Calculated properties

Q: What does r2SCAN+U give for LaMn4Am3O12 (Pm)?
A: The Vzz(La) is 14.2 ×10²¹ V/m², the (Vxx − Vyy)/Vzz at the La site is 0.42, the unsigned quadrupole coupling constant (QCC) of La is 70.6 MHz and the frequency of the uppermost La NQR line is 14.9 MHz.

Q: What does optB86b-vdW give for Ta6W5Ru (Immm) (remark: doubtful: it includes the strain energy of another functional's geometry)?
A: The E_form is -0.17 eV/atom.

Q: What does r²SCAN give for Gd3AuO6 (P-1) (evaluated at temperature T = 300 K)?
A: The third-order force as a percentage of the second-order force for classical thermal displacements is 16, the % of heat-carrying phonon scattering from 4ph processes is 8 and the Wigner coherence term as a percentage of total κL is 5.

Task: estimate the r2SCAN, calibrated result for Cs2NaSbF6 (Fm-3m).
Answer: ¹²¹Sb isomer shift -12.46 mm/s

Q: What does r²SCAN give for PdCu6Ga (P-6m2)?
A: The interband ε2 at 0.5 eV is 127, the interband ε2 at 0.75 eV is 62, the interband ε2 at 1 eV is 34, the interband ε2 at 1.25 eV is 24, the interband ε2 at 1.5 eV is 26 and the interband ε2 at 2 eV is 17.

Q: What does r2SCAN+SOC give for the Vac_V^{0} defect in VPd9Zn2 (P4/mmm) (48-atom supercell, elemental reference states) (remark: doubtful: it includes the strain energy of another functional's geometry)?
A: The energy of formation is 2.45 eV.

Task: estimate the r2SCAN+rVV10 result for rhombohedral Bi (R-3m).
Answer: elastic stiffness coefficient c33 34.4 GPa, elastic stiffness coefficient c44 16.4 GPa and elastic stiffness coefficient c66 27.6 GPa
When Bi (R-3m) is measured, the C33 is 37 GPa (trigonal, single crystal, 298 K), the C44 is 11.3 GPa (single crystal, 293 K, ultrasonic) and the C66 is 19.4 GPa (at 290 K, by ultrasonic pulse echo overlap, on a single crystal).

Q: What does r2SCAN+rVV10 with HSE06 band edges give for the V_N defect in C9H10N4S2 (P-1) (2i site at (0.39, 0.29, 0.87), in equilibrium with the host's decomposition products)?
A: The E_form (EF at midgap) is 2.89 eV.

Q: What does SOGGA give for NbSiSe (P4/nmm) (+0.8% equibiaxial strain in (001))?
A: The near-Fermi-level density of states (DOS, window half-width ≈ 0.2 eV) is 0.453 states/eV per atom.

Q: What does r2SCAN+rVV10 give for VS4At (P-1)?
A: The 3d-projected local density of states at the Fermi level per eV per vanadium atom is 0.81, the 3p-projected local density of states at the Fermi level per eV per sulfur atom is 0.066 and the 6p-projected local density of states at the Fermi level per eV per astatine atom is 0.26.

Task: estimate the r²SCAN result for MgHfGa6 (P4/mmm).
Answer: ħω_p (intraband, unscreened) 6.25 eV, smallest principal value of unscreened ħω_p 6.18 eV, energy of the lowest plasmon mode 14.45 eV, localized surface plasmon resonance quality factor −ε1/ε2 at 633 nm 0.65, opaque-surface solar absorptance α_sol 24 % and luminous transmittance of a 10 nm thick film 12 %

Task: estimate the HSE06 result for FeAlO3 (Pna21).
Answer: calculated minimum direct band gap 3.83 eV